DFT results

When rhombohedral BiI$_{3}$ is calculated with r2SCAN, the cell volume per atom is 46.4 Å³ per atom. In experiments on it, the volume is 42.23 Å³/atom (diffraction). We ran r2SCAN on SiU$_{2}$ (P6/mmm, No. 191) and found that its density is 15.72 g/cm^3, its cohesive energy of the solid is 5.29 eV atom⁻¹ and its electronic density of states at the Fermi level N(E$_{F}$) is 1.555 per eV per atom. We ran r2SCAN+rVV10 on CsF$_{3}$Tl (Fm$\bar{3}$m, No. 225) and found that its density is 6.12 g/cm^3 and its cohesive energy of the solid is 3.63 eV atom⁻¹. When TlCrS2 (R-3m) is calculated with HSE06, the theoretical VBM–CBM gap is 0.25 eV.